Computed values

Within vdW-DF2, C<sub>16</sub>H<sub>2</sub>Br<sub>2</sub>F<sub>10</sub>N<sub>4</sub> [#2] (at 2 GPa) is found to have a mean atomic volume of 11.4 A^3/atom. In the lab, C16H2Br2F10N4 (P-1) at ambient pressure shows a volume of 12.45 Å³/atom (100 K, diffraction).
BiLaSn [#63] was studied in r2SCAN meta-GGA, where its mean atomic volume equals 31.6 A^3/atom.